{"formula": "Cu2FeGeS4", "sg": "Pmn2_1, #31", "xc": "r2SCAN shifted to the HSE06 gap", "refractive index at long wavelengths": 2.80, "electronic permittivity": 7.86, "refractive index at 589 nm": 3.58, "birefringence at long wavelengths": 0.110, "birefringence at 589 nm": 0.456, "onset of direct absorption at 1 per μm [eV]": 2.08}
{"formula": "C4H7LiO6", "sg": "P21/c", "xc": "r2SCAN+rVV10", "volume [Å³ per atom]": 9, "experimental value": "volume 9.02 Å³/atom (25 K, diffraction)"}
{"formula": "Pb(AsF6)F", "sg": "P-1, #2", "xc": "r2SCAN+rVV10", "electron mass (at 6° from b) [m_e]": 0.66, "electron mass (at 8° from a) [m_e]": 1.3, "electron mass (at 3° from the normal to the ab plane) [m_e]": 2.3}
{"formula": "Hf2Mn2Fe2Si5", "sg": "Ibam, #72", "case": "double counting: fixed, kelvin: 600", "xc": "PBEsol+DMFT at 600 K with a fixed double counting, paramagnetic", "paramagnet's gap by DMFT [eV]": 0.0, "mass enhancement by DMFT": 1.80, "electronic heat capacity coefficient γ by DMFT, per formula unit [mJ/(mol K²)]": 36.5, "paramagnet's largest lasting local moment along one axis by DMFT [μB]": 0.87, "largest instantaneous local moment along one axis by DMFT [μB]": 2.16}
{"formula": "SrCaI4", "sg": "P2/m, #10", "case": "-1% biaxial strain in the (100) plane", "xc": "r2SCAN+D3(BJ)", "lowest optical phonon at the zone centre (negative if imaginary) [cm⁻¹]": 38.39}
{"formula": "KInTe2", "sg": "I-42d, #122", "xc": "an independent-particle absorption spectrum (r2SCAN+rVV10, shifted to HSE06's gap)", "photon energy at which absorption reaches 1 per μm [eV]": 2.05, "long-wave birefringence by independent particles": 0.219, "spread of the onset of absorption between polarisations [eV]": 0.69, "long-wave refractive index by independent particles": 2.47, "electronic permittivity by independent particles": 6.10, "limiting solar efficiency of a film 50 nm thick [%]": 6.9}
{"formula": "In2Ti2O7", "sg": "C2/m", "case": "-1% biaxial strain in the (001) plane", "xc": "MACE-MPA-0 (machine-learned potential)", "volume [Å³ per atom]": 14}
{"formula": "KSi2P3", "sg": "C2/c, #15", "xc": "HSEsol", "theoretical band gap [eV]": 1.6}
{"formula": "SrAu3In4", "sg": "P4/mmm, #123", "xc": "r²SCAN", "reflectance (450 nm) [%]": 62, "reflectance (550 nm) [%]": 65, "reflectance (633 nm) [%]": 63, "reflectance (650 nm) [%]": 63}
{"formula": "Li3NdSb2", "sg": "P-3m1, #164", "case": "conduction electrons", "xc": "HSE06", "Seebeck coefficient at 900 K (doping 1e+18 per cm³) [μV/K]": -14, "Seebeck coefficient at 900 K (doping 1e+19 per cm³) [μV/K]": -42, "Seebeck coefficient at 900 K (doping 1e+20 per cm³) [μV/K]": -172, "Seebeck coefficient at 900 K (doping 1e+21 per cm³) [μV/K]": -99}
{"formula": "WO(P2O7)", "sg": "C2/m, #12", "case": "Nb on the W site", "xc": "r2SCAN+rVV10 with HSE06 band edges", "remark": "further charges may be stable", "transition level above valence band (0/-1) [eV]": 1.61, "transition level below conduction band (0/-1) [eV]": 1.98}
{"formula": "LiTl2VBr6", "sg": "P-1, #2", "xc": "r2SCAN+U+rVV10", "electrons per atom (filled shells, Tl 6s)": 2.0, "band centre from the valence band top (filled shells, Tl 6s) [eV]": -3.60, "electrons per atom (filled shells, Tl 6p)": 0.8, "electrons per atom (filled shells, V 3d)": 3.5, "band centre from the valence band top (filled shells, V 3d) [eV]": -1.63, "electrons per atom (filled shells, Br 4p)": 5.4}
{"formula": "neodymium diantimonide", "sg": "Cmce, #64", "xc": "r2SCAN+rVV10", "shear modulus [GPa]": 33, "Young's modulus [GPa]": 85}
{"formula": "Sr2Bi2S7", "sg": "Imma", "xc": "GGA-PBEsol", "volume [Å³ per atom]": 26}
{"formula": "Bi2CoPtO8", "sg": "Cmmm, #65", "xc": "r2SCAN+U", "sizes of spin moments (with spin-orbit coupling, Co) [μB]": 2.50}
{"formula": "Tm5Mg24", "sg": "I-43m, #217", "xc": "r²SCAN", "plasma frequency [eV]": 2.81, "rms Fermi velocity [×10⁵ m/s]": 3.33, "resistivity times mean free path [×10⁻¹⁶ Ω m²]": 24.5}
{"formula": "GeB", "sg": "Iba2, #45", "case": "on the lattice of GeC", "xc": "LDA", "theoretical band gap [eV]": 0.0}
{"formula": "C8H26Br6O4S4Te", "sg": "P-1, #2", "xc": "r2SCAN+rVV10", "energy above hull [meV/atom]": 95, "cohesive energy [eV/atom]": 3.57, "density [g/cm³]": 2.45, "formation energy with spin-orbit coupling [eV/atom]": -0.356}
{"formula": "MnAu2", "sg": "I4/mmm, #139", "xc": "WC", "net magnetic moment [μB per atom]": 1.3, "experimental value": "saturation moment per atom 1.16 μB (tetragonal, in a saturating field, field-induced ferromagnetic state, extrapolated to infinite field and 0 K, magnetization)"}
{"formula": "CaGe2O5", "sg": "P-1", "case": "Na substituting for Ge (site 1 of 3), 1 in 8", "xc": "r²SCAN", "substitution energy [eV]": 6.6}
{"formula": "Fr2KYBr6", "sg": "Fm-3m, #225", "xc": "r2SCAN+rVV10", "electrons per atom (filled shells, K 3p)": 6.0, "band centre from the valence band top (filled shells, K 3p) [eV]": -11.43, "electrons per atom (filled shells, Y 4d)": 1.7, "electrons per atom (filled shells, Br 4p)": 5.6, "band centre from the valence band top (filled shells, Br 4p) [eV]": -0.95}
{"formula": "ScAgZnGa", "sg": "F-43m, #216", "xc": "r²SCAN", "absorption of a small sphere in water (400 to 700 nm) [μm²/μm³]": 17, "absorption of a small sphere in water (700 to 1350 nm) [μm²/μm³]": 5.5}
{"formula": "CaYRh2Zn", "sg": "Imm2", "case": "at 600 K", "xc": "r²SCAN", "cubic forces at classical thermal displacements percent of harmonic": 29, "four phonon percent of heat carrying phonons scattering": 13, "tunnelling percent of conductivity": 9}
{"formula": "SrSiF", "sg": "R-3m, #166", "xc": "SOGGA11", "remark": "doubtful: it relaxed to a cell whose proportions differ from the given one's by over 8%", "hole mass (harmonic mean over directions) [m_e]": 1.930, "shear modulus (Hill average) [GPa]": 23.16, "Young's modulus (Hill average) [GPa]": 55.43, "Poisson's ratio (Hill average)": 0.197, "longitudinal speed of sound in a polycrystal [km/s]": 4.375}